Calculated properties

Formula, Symmetry, System, experiment, Theory, Remark, Result
Fm-3m Li2O(111) on R-3c PrAlO3(0001), -, -, -, r2SCAN+rVV10 with HSE06 band edges, 4f levels left out, VBO (film relative to the substrate) 2.45 eV; CBO (film relative to the substrate) 3.67 eV
α-Sr2P2O7, -, mobile electrons, -, HSE06 with spin–orbit coupling, -, Seebeck coefficient α for a doping density of 1e+18/cm³ at 900 K -550 uV/K; Seebeck coefficient α for a doping density of 1e+19/cm³ at 900 K -353 uV/K; Seebeck coefficient α for a doping density of 1e+20/cm³ at 900 K -168 uV/K
Sn2Pd4Ba3, "C2/m, No. 12", -, -, DFT (r2SCAN), -, ⟨q_Bader⟩(Ba) 1.22 e; ⟨q_Bader⟩(Pd) -0.81 e; ⟨q_Bader⟩(Sn) -0.21 e
Mn2Sc, "Cmcm, No. 63", "(110) surface plane, Sc2Mn termination above 2 Mn", -, DFT (r2SCAN), -, work function φ 3.7 eV
CuSiF6·4H2O, "P21/c, No. 14", "(001) surface plane, FH2 termination above FO, from the bulk band edges", -, r2SCAN+rVV10, -, VBM depth below vacuum 6.5 eV
CuMgCa, "Cmcm, No. 63", -, -, DFT (r2SCAN), -, C11 68.4 GPa; C12 33.3 GPa; C13 38.7 GPa; C22 67.6 GPa; C23 19.9 GPa; C33 68.4 GPa
As4Se5, P21/m, at 3 GPa, -, HSE06+D3(BJ), -, theoretical min. direct gap 1.717 eV
ZnSc2O4 spinel, -, "Ga at the Zn position, substituted fraction x = 1/4", -, DFT (r2SCAN), -, ΔE_sub 1.2 eV
YCo2Ga2B, P4/mmm, -, -, DFT (r2SCAN), -, imaginary part of the interband dielectric function at 0.5 eV 48; imaginary part of the interband dielectric function at 0.75 eV 39; imaginary part of the interband dielectric function at 1 eV 22; imaginary part of the interband dielectric function at 1.25 eV 18; imaginary part of the interband dielectric function at 1.5 eV 15; imaginary part of the interband dielectric function at 2 eV 12
NiRh5Pt6, Immm, -, -, DFT (r2SCAN), -, nickel electric field gradient (Vzz) 1.49 ×10²¹ V/m²; Ni quadrupolar coupling magnitude 5.85 MHz; highest NQR transition frequency for Ni 3.00 MHz
C10H12N4O5S, P1, -, -, r2SCAN+rVV10, -, distance to the convex hull 192 meV per atom; E_coh 4.81 eV/atom; ρ_calc 1.71 g cm⁻³
NpRbCsBr6, "P-31c, No. 163", -, -, r2SCAN+U, -, Rb quadrupolar coupling magnitude 8.31 MHz; highest NQR transition frequency for Rb 4.15 MHz; bromine electric field gradient (Vzz) 12.1 ×10²¹ V/m²; EFG asymmetry parameter η at the Br site 0.30; Br quadrupolar coupling magnitude 90.7 MHz; highest NQR transition frequency for Br 46.0 MHz
amorphous HfAl2O5, -, "Co on Hf's site, mean over sites", -, hybrid DFT (HSE06), this method failed its lab check; a learned potential made the glass, effective Hubbard correlation energy U of the defect in the -2 charge state 3.24 eV
ZnBeSe2, P-4m2, at 300 K, -, DFT (r2SCAN), -, frequency at 50% cumulative lattice thermal conductivity for 100 nm grains 82 1/cm; frequency at 90% cumulative lattice thermal conductivity for 100 nm grains 162 1/cm
Al2Au3CuZr2, "P3m1, No. 156", -, -, DFT (r2SCAN), -, ε′(633 nm) 8.9; imaginary part of the dielectric constant at a wavelength of 633 nm 21
perovskite ScSmO3, -, structure relaxed at the r²SCAN level, "ScSmO3 (Pnma): optical gap 5.55 eV (from extrapolating the direct absorption edge, at an unstated temperature, by spectroscopic ellipsometry, on a film)", B3LYP, 4f levels left out, theoretical minimum direct energy gap 6.50 eV
Cmce BaB2Se6(001)/R-3m RbNdS2(10-11) interface, -, -, -, r2SCAN+rVV10 with HSE06 band edges, 4f levels left out, VBO (film relative to the substrate) -0.39 eV; CBO (film relative to the substrate) -0.88 eV
InSr2GeTe5, "Cmc21, No. 36", -, -, r2SCAN+rVV10, -, ωp 2.22 eV; RMS Fermi velocity 4.45 ×10⁵ m/s; ρ·λ 49.5 ×10⁻¹⁶ Ω m²; smallest intraband plasma frequency 0.47 eV; maximum plasma frequency 3.03 eV; product of resistivity and electron mean free path along the most favourable axis 29.6 ×10⁻¹⁶ Ω m²
HgP2, Pna21, at 300 K, -, DFT (r2SCAN), -, phonon thermal conductivity along the a axis 2.0 W/m-K; κL along b 1.3 W/m-K; LTC along the c-axis 2.4 W/m-K
VAgK2S4, "Fddd, No. 70", mobile electrons, -, r2SCAN with spin–orbit coupling, "The undoped crystal's own electrons and holes change the coefficient by 10 μV/K or more up to 10¹⁸ per cm³ at 900 K, and the second set's often at heavier doping and lower temperature too. Those values hang on the gap, and on giving electrons and holes the same relaxation time. r2SCAN usually makes a gap too narrow; The electrons are so heavy that they may hop rather than move in bands, which the calculation assumes", largest ratio of power factor to scattering time at 300 K 7.9 ×10¹⁰ W/(m K² s); largest ratio of power factor to scattering time at 600 K 13 ×10¹⁰ W/(m K² s); largest ratio of power factor to scattering time at 900 K 14 ×10¹⁰ W/(m K² s)
RuZrSi, "P21/m, No. 11", -, RuZrSi (P-62m): volume 15.78 Å³/atom (diffraction), PET-MAD-S 1.6 (machine-learned potential), -, volume per atom 16 Å^3/atom
GaCuPt6, "Fm-3m, No. 225", -, -, DFT (r2SCAN), -, imaginary part of the interband dielectric function at 3 eV 14; imaginary part of the interband dielectric function at 5 eV 6.0
GaInZnTe2Se2, "C2, No. 5", -, -, r2SCAN+rVV10, -, Se 4p orbital occupancy per atom 4.6; barycentre of the filled part of the Se 4p band referenced to the valence band edge Ev -2.69 eV
Ti2BaO5, "Pnma, No. 62", T = 600 K, -, DFT (r2SCAN), -, frequency at 50% cumulative lattice thermal conductivity for 100 nm grains 81 1/cm; frequency at 90% cumulative lattice thermal conductivity for 100 nm grains 531 1/cm